compound & space group & system & method & remark & result & experimental value \\
\hline
RaSr$_{3}$Ti$_{4}$O$_{12}$ & I4mm, tetragonal & - & r2SCANh & - & cell volume per atom 12.3 Å3/atom & - \\
hexagonal SrAg$_{5}$(0001)/hexagonal molybdenum disulfide (0001) & - & - & r2SCAN+rVV10 & this method failed a lab check: work of separation & work of separation 0.866 J/m2 & - \\
CsFeS2O8 & P-3 & N substituting for O (2-fold site), 4.17% N & r2SCAN & not the ground state & net spin magnetization integrated over the cell 14 μ_B; maximum atom-resolved spin moment 4.116 μ_B & - \\
Zn2Ge2AsP3 & C2 & - & HSE06+SOC & - & intrinsic conductivity normalised by the relaxation time τ at 900 K 0.00019 ×10¹⁸ per Ω m s & - \\
HP-clinoenstatite MgSiO$_{3}$ & - & - & r2SCAN & - & r2SCAN electronic dielectric constant 2.78 & MgSiO3 (Pbca): electronic permittivity = 2.66 (along c, 60 K, polarised infrared reflectance) \\
Sr2Sn(OH)8 & P21/c & - & r2SCAN+rVV10 & - & distance to the convex hull 38 meV atom⁻¹; energy of cohesion 4.28 eV per atom; density 3.77 g/cm³; formation energy E$_{f}$ calculated with spin–orbit coupling (SOC) -1.708 eV per atom & - \\
Zr$_{2}$Ir & I4/mcm, tetragonal & (101) surface, Zr termination above Ir & r2SCAN & - & surface energy 1.87 J/m2 & - \\
single-layer WSSe (S side down) supported on tantalum nitride (110) & - & - & r2SCAN+rVV10 & - & unrelaxed work of adhesion 1.399 J/m2; interlayer distance 2.491 Å; contact work function 4.334 eV; vacuum level shift on adding the 2D layer -0.592 eV & - \\
CoPtGa$_{8}$ & Cmmm, orthorhombic & - & PET-OMat-S (machine-learned potential) & - & cell volume per atom 18.6 Å3/atom & - \\
LuPdSi & Fdd2, orthorhombic & - & BEEF-vdW & - & electronic density of states near the Fermi level (within about 0.4 eV) 0.571 states/eV per atom & - \\
NiPtGe$_{2}$ & P2$_{1}$/m, monoclinic & - & r2SCAN & - & N_3d(E$_{F}$) of Ni in states/(eV·Ni atom) 0.57; N_5d(E$_{F}$) of Pt in states/(eV·Pt atom) 0.21; N_4s(E$_{F}$) of Ge in states/(eV·Ge atom) 0.083; N_4p(E$_{F}$) of Ge in states/(eV·Ge atom) 0.25 & - \\
ZnIrAsO$_{6}$ & P$\bar{3}$1c, trigonal & - & r2SCAN & - & N_3d(E$_{F}$) of Zn in states/(eV·Zn atom) 0.005; N_5d(E$_{F}$) of Ir in states/(eV·Ir atom) 0.40; N_4s(E$_{F}$) of As in states/(eV·As atom) 0.013; N_4p(E$_{F}$) of As in states/(eV·As atom) 0.006; N_2p(E$_{F}$) of O in states/(eV·O atom) 0.062 & - \\